Calculated properties

Q: What does HSE12s give for Hf2ZrN2(11-20) (R3m, no. 160) (6.4 Å film)?
A: The calculated band gap is 0.00 eV.

Q: What does HSE06 give for RaOsF6 (R-3m, no. 166)?
A: The calculated band gap is 2.22 eV.

Task: estimate the HSE06 result for Ni3TiSe2S2 (Cmm2, no. 35).
Answer: calculated band gap 1.13 eV

Q: What does GW (G0W0 from r2SCAN) give for ZnCN2 (I-42d, no. 122)?
A: The calculated band gap is 5.63 eV.
Measurements on ZnCN2 (I-42d) find a band gap of 4.32 eV (indirect gap).